formula  space group  case  theory  remark  result  observed
CdNa7BC57  P1  metal: Na  r2SCAN  -  reduction potential vs. Na 0.00 V; gravimetric sodium storage capacity in the initial reduction step 0 mAh/g; oxidative stability limit versus sodium 0.00 V; Na capacity of the first oxidation step 102 mAh/g  -
D022 NbAl3  I4/mmm  at 15 GPa  PBEsol  -  polarization-averaged intraband plasma energy 1.766 eV; ωp (basal plane) 1.730 eV; bare c-axis plasma frequency ωp,c 1.837 eV; direction-averaged resistivity scaling figure of merit (ρ0λ) 80.68 10⁻¹⁶ Ω m²; resistivity–mean free path product in the basal plane 80.43 10⁻¹⁶ Ω m²  -
TaAuSr2O6  I4/m  -  HSE06  -  calculated smallest valence-to-conduction band separation at the same k-point 2.22 eV  -
SrPdP  P63/mmc  -  r2SCAN  -  density ρ 5.65 g/cm^3; energy relative to competing phases -49 meV per atom; atomisation energy per atom 4.21 eV/atom; DOS at the Fermi level 0.43 per eV per atom  -
AlBeB (110)  F-43m  d_slab = 8.7 Å  r2SCAN  -  WF 4.60 eV  -
Al3Pt  Pnma  -  r2SCAN  -  density ρ 7.04 g/cm^3; energy relative to competing phases 35 meV per atom; atomisation energy per atom 4.81 eV/atom; DOS at the Fermi level 0.25 per eV per atom  -
FeMn5Si2  P-4m2  -  r2SCAN  -  atomic volume 11.4 Å³/atom  -
ReGdO4Br2  I-4m2  -  r2SCAN  -  maximum magnetic moment on an individual atom 6.91 Bohr magnetons; magnetisation μ0M 0.00 T; min(E_non-FM) − EFM -1 meV per magnetic atom  -
manganese carbonate  R32  -  r²SCAN+U  -  calculated smallest valence-to-conduction band separation at the same k-point 4.83 eV  -
DySBr  Pmmn  -  r²SCAN+D4  -  static relative permittivity 9.7  -
SnHfGe2O8  P2/m  -  HSE06@PBE  -  calculated bandgap energy 3.18 eV  -
HfSiO4  I41/amd  -  PET-MAD-S 1.6+D3(BJ) (machine-learned potential)  -  atomic volume 10.7 Å³/atom  volume = 10.73 Å³/atom (diffraction)
AsPS4  Cc  -  r2SCAN  -  density ρ 2.17 g/cm^3; atomisation energy per atom 3.22 eV/atom  -
zinc-blende aluminum arsenide  F-43m  -  LDA  -  atomic volume 22.4 Å³/atom  volume = 22.67 Å³/atom (diffraction)
sodium hydrogen selenide  P21/m  -  rev-vdW-DF2  -  total magnetic moment per atom 0.00 μB/atom  -
RaTeI  P4bm  -  HSE06  -  calculated bandgap energy 1.44 eV  -
CdCu2Zr  Fm-3m  palladium atom occupying a copper lattice site, 1 out of 16  PBE  -  D(E) averaged from about 0.4 eV below to about 0.4 eV above EF 0.442 states/eV per atom  -
HoScB4  Pbam  -  r2SCAN  -  ħω_p (r²SCAN) 2.71 eV; r2SCAN resistivity of a square wire of width 8 nm at 300 K 39.4 μΩ·cm; electrical resistivity due to phonon scattering at 77 K, calculated with Ziman's formula and the r2SCAN functional 4.76 μΩ·cm; phonon-limited TCR at 300 K 0.467 % per K; Drude mean free time of electrons at 300 K from the r2SCAN functional 11.8 fs; resistivity anisotropy ρ_max/ρ_min (r2SCAN) 4.81  -
Hg4TeS3  P-43m  -  HSE06  -  calculated bandgap energy 0.00 eV  -
lead tellurite  P21/c  -  r2SCAN  -  static relative permittivity 18.9  -
2H-silicon carbide  P63mc  under uniaxial strain of +1.2% in the [0001] direction  GFN1-xTB (tight binding)  -  strain energy 2.195 meV per atom; uniaxial stress (tension positive) 5.218 GPa  -
body-centered cubic rubidium  -  -  PBEsol  -  ρ(300 K) 14.0 μΩ·cm  resistivity = 11.54 μΩ cm (bcc, 273 K)
LiNa5SbP  P-6m2  -  DD-RSH-CAM with spin-orbit coupling  -  calculated bandgap energy 1.20 eV  -
BiPd5CsS2  P4/mmm  wavelength: 633, thickness: 10  r²SCAN+rVV10, for the best-conducting or the mean polarisation  -  ħω_p of the lowest plasmon (most conductive polarisation or polarisation average) 10.47 eV  -
potassium telluride  Fm-3m  under uniaxial strain of +2% in the [001] direction  SCAN  doubtful  directionally averaged hole effective mass (harmonic mean) 5.807 m_0  -
WC-type tantalum carbide  -  -  PBEsol  -  density ρ 14.12 g/cm^3; average nearest-neighbor distance ⟨dNN⟩ 2.258 Å; lattice parameter a 3.027 Å; length of lattice vector c 2.859 Å; mean distance between the carbon site and the 6 closest atoms 2.258 Å  TaC (cubic, Fm-3m): density = 14.65 g/cm³ (single crystal, 298 K)
CuPtRhFe  F-43m  -  r2SCAN  -  bulk modulus 220 GPa  -
AgSr2Si3  Fmmm  -  r2SCAN  -  spectral width of the hyperbolic region 0.00 eV; chroma in the L*a*b* color space 7; L* 69; CIELAB a* -2; b* color value (+ yellow, − blue) -6; smallest principal value of ħω_p 1.24 eV  -
MoNb (010)  Cmmm  d_slab = 4.6 Å  PBE  -  WF 4.50 eV  -
Al2RhTa  P4/mmm  -  PBEsol  -  C13 140.8 GPa; C33 237.6 GPa; C44 115.6 GPa; polarization-averaged intraband plasma energy 5.259 eV; ωp (basal plane) 5.741 eV; bare c-axis plasma frequency ωp,c 4.130 eV  -
LuOs3B2  P6/mmm  temperature: 300  self-consistent phonons (a learned potential corrected by r²SCAN, on DFT's structure as the potential relaxed it when warm)  -  SCPH lowest static phonon frequency of the superlattice at 300 K with an interatomic potential corrected to the r2SCAN level 18 cm-1; static-limit frequency of the lowest-lying mode that doubles the unit cell, from SCPH at 300 K with a machine-learned potential corrected to the r2SCAN level 18 cm-1; lowest static optical phonon frequency at Γ (SCPH, r²SCAN-corrected potential, 300 K) 21 cm-1; anharmonicity score σ^A with quantum zero-point fluctuations at 300 K from SCPH using an r2SCAN-corrected machine-learned potential 0.24; SCPH volume V at T = 300 K with an interatomic potential corrected to the r2SCAN level 13.22 Å³/atom; vibrational contribution to the free energy at 300 K by SCPH with an interatomic potential corrected to the r2SCAN level -2.8 meV per atom  volume = 13.16 Å³/atom (diffraction)
CaRb2XeO6  Fm-3m  -  PBE  -  density ρ 4.70 g/cm^3; energy relative to competing phases 289 meV per atom; atomisation energy per atom 3.03 eV/atom  -